DFT results

Li2H4O2BrI [#25], -0.5% uniaxial strain along [001]
functional: r²SCAN+D3(BJ)
wavenumber of the lowest-lying optical phonon at the Brillouin zone centre (negative if imaginary): 46.02 cm⁻¹
average high-frequency dielectric constant: 3.029
direction-averaged n(0): 1.740

BAs(110)/Pb2ZrTiO6(100) [perovskite (110)] heterojunction
functional: r²SCAN+rVV10 with HSE06 band edges
valence band offset E_v(BAs) − E_v(Pb2ZrTiO6): 1.97 eV

Cs2AgLuCl6 [Fm-3m]
functional: r²SCAN+rVV10
Cs 5p orbital occupancy per atom: 6.0
mean energy of the filled cesium 5p states measured from the valence band edge: -6.87 eV
Ag 4d orbital occupancy per atom: 9.9
mean energy of the filled silver 4d states measured from the valence band edge: -1.49 eV
Lu 5d orbital occupancy per atom: 1.8
Lu 4f orbital occupancy per atom: 14

B4C (boron carbide) [#8]
functional: rVV10
remark: in the model cell's axes, which needn't be the real crystal's
C11: 502 GPa
C12: 92.2 GPa
C13: 90.6 GPa
C33: 548 GPa
C44: 208 GPa
C66: 187 GPa

AlN(10-10)/Xe(100)
functional: r²SCAN+rVV10
work of interfacial separation: 0.202 J/m^2
shortest nearest-neighbor distance across the interface: 3.59 angstrom
interface dipole potential: 0.437 eV

MgRuRhSi [#216]
functional: DFT (r2SCAN)
⟨q_Bader⟩(Mg): 1.61 e
⟨q_Bader⟩(Ru): -0.97 e
⟨q_Bader⟩(Rh): -1.08 e
⟨q_Bader⟩(Si): 0.44 e

Zr3GeP [Cmcm]
functional: DFT (r2SCAN)
density of states N(E) averaged over approximately E_F ± 0.2 eV: 0.618 states/eV per atom
Voigt–Reuss–Hill shear modulus: 55.88 GPa
VRH Young's modulus: 145.8 GPa
Poisson's ratio (Hill): 0.305
longitudinal sound speed in the polycrystalline material: 5.651 km/s
S-wave velocity of the polycrystalline material: 2.993 km/s

BaRh2P2 [I4/mmm]
functional: rev-vdW-DF2
density of states N(E) averaged over approximately E_F ± 0.2 eV: 0.689 states/eV per atom

Ca4AgBi [#15]
functional: DFT (r2SCAN)
site-resolved magnetic moment (Ag): 0.04 Bohr magnetons

CoMn3MoN5 [P63mc]
functional: DFT (r2SCAN)
cell volume per atom: 9.2 A^3/atom

ZnGeAsP [Cc]
functional: DFT (r2SCAN)
calculated density: 4.79 g cm⁻³
ΔE vs. competing phases: 3 meV atom⁻¹
crystal binding energy relative to isolated atoms: 3.16 eV per atom

RhAs2 (rhodium diarsenide) [#14], O replacing As, site 4e at 0.16 0.13 0.82
functional: hybrid DFT (HSE06)
remark: further charges may be stable
(+/−) charge transition level above the VBM: 0.17 eV
(+/−) charge transition level below the CBM: 0.55 eV

KLi3PbO4 (120) surface [#2], Li-terminated, with Li, Li and 3 O beneath
functional: DFT (r2SCAN)
surface formation energy: 0.63 J/m^2

Nb2Pd9Zn [#123]
functional: DFT (r2SCAN)
ω_p: 2.16 eV
RMS Fermi velocity: 3.64 ×10⁵ m/s
ρλ: 45.8 ×10⁻¹⁶ Ω m²
minimum unscreened plasma frequency: 1.77 eV
maximum plasma energy ħω_p: 2.32 eV
resistivity scaling figure of merit ρλ for the best axis: 38.0 ×10⁻¹⁶ Ω m²

Rb4NaCu3F12 [#139]
functional: DFT (r2SCAN)
total magnetic moment per atom: 0.00 μB/atom

FeAl (iron monoaluminide) [#74], (010) slab, 8.0 Å film
functional: DFT (PBEsol)
calculated band gap E_g: 0.00 eV
experiment: bulk FeAl (Pm-3m): band gap 0 eV (metallic, no gap)

RbTmO2 [R-3m], V on Tm's site, in the growth that favours it most
functional: r²SCAN with HSE06 band edges
energy of defect formation with the Fermi level at the gap centre: 2.01 eV

Co2CuAl [P4/mmm]
functional: PET-OMat-S (machine-learned potential)
cell volume per atom: 11.4 A^3/atom

beta′-MoO3 [P21/c]
functional: hybrid DFT (HSE06)
largest principal value of the lattice thermal conductivity tensor at 300 K (HSE06, phonon BTE): 7.51 W m-1 K-1

Ti2Ir3Ga2 [#166]
functional: DFT (r2SCAN)
Im ε_inter at ħω = 0.5 eV: 19
Im ε_inter at ħω = 0.75 eV: 22
Im ε_inter at ħω = 1 eV: 22
Im ε_inter at ħω = 1.25 eV: 17
Im ε_inter at ħω = 1.5 eV: 17
Im ε_inter at ħω = 2 eV: 18

Mn3Ga [#225]
functional: DFT (r2SCAN)
B_0: 93 GPa

NaTiP2O7 (sodium titanium pyrophosphate) [#14]
functional: r²SCAN+U and HSE06
highest infrared-active longitudinal optical mode frequency: 1268 cm⁻¹

YZn(100)/Pb2ZrTiO6(110) [perovskite (100)]
functional: r²SCAN+rVV10
shortest nearest-neighbor distance across the interface: 2.20 angstrom
interface dipole potential: 0.01 eV

Na2Sn(OH)6 (sodium hexahydroxostannate) [#148], mobile electrons
functional: HSE06 + spin-orbit coupling
Seebeck coefficient at 600 K and a carrier concentration of 1e+18 cm⁻³: -481 uV/K
Seebeck coefficient at 600 K and a carrier concentration of 1e+19 cm⁻³: -286 uV/K
Seebeck coefficient at 600 K and a carrier concentration of 1e+20 cm⁻³: -115 uV/K

Zn3In2Te6 [C2]
functional: r²SCAN+rVV10
cell volume per atom: 31.6 A^3/atom

SrZnInAl2 [#44]
functional: HISS
calculated band gap E_g: 0.00 eV

Na5TeO6 [C2/m]
functional: DFT (r2SCAN)
bulk resistivity times mean free path along the axis where the product is largest: 187 ×10⁻¹⁶ Ω m²
degree of transport spin polarisation: -100 %

Ba2ScUS6 [#14]
functional: r²SCAN+rVV10
S 3p orbital occupancy per atom: 4.8
mean energy of the filled sulfur 3p states measured from the valence band edge: -1.98 eV

SrFe(PO4)2 [#2]
functional: r²SCAN+U
V_zz at the Sr nucleus: 6.37 ×10²¹ V/m²
EFG asymmetry (Sr): 0.20
absolute value of eQV_zz/h at the strontium nucleus: 47.0 MHz
maximum strontium nuclear quadrupole resonance (NQR) frequency: 7.80 MHz
V_zz at the Fe nucleus: -5.56 ×10²¹ V/m²
EFG asymmetry (Fe): 0.84

FrAuBr2Cl [#139]
functional: r²SCAN+rVV10
nearest-neighbour Au–Cl distance: 2.32 angstrom
nearest-neighbour Au–Br distance: 2.49 angstrom
nearest-neighbour Fr–Cl distance: 3.87 angstrom

Pd6CuIn [#123]
functional: DFT (r2SCAN)
formation energy: -0.26 eV per atom

TaCrSi [#189]
functional: DFT (r2SCAN)
Im ε_inter at ħω = 0.5 eV: 37
Im ε_inter at ħω = 0.75 eV: 30
Im ε_inter at ħω = 1 eV: 23
Im ε_inter at ħω = 1.25 eV: 32
Im ε_inter at ħω = 1.5 eV: 43
Im ε_inter at ħω = 2 eV: 29